Simulation summary

| compound | symmetry | theory | result | experimental value |
|---|---|---|---|---|
| AuSn2Sb2 | No. 55 | r2SCAN+rVV10 | Fermi-level density of states 0.43 per eV per atom | - |
| cubic perovskite CaSnO3 | Pm-3m | DFT-r2SCAN | cell volume per atom 13.0 Å^3/atom | volume 10.97 Å³/atom (diffraction) |